According to lab measurements, UCu2Si2 (I4/mmm, 10 atoms per cell, polycrystal, X-ray powder diffraction) has a cell volume V of 158 Å³. In the laboratory, Fe3P4H12N2O16 (P21/c, 74 atoms per cell, 173 K, diffraction) shows a cell volume V of 715 Å³. According to lab measurements, C10H8Br2HgN2 (Cmmm, Z = 2, 296 K, diffraction) has a cell volume V of 579 Å³. In the laboratory, ZnTe (cubic, F-43m, Z = 4) shows a cell volume V of 227 Å³.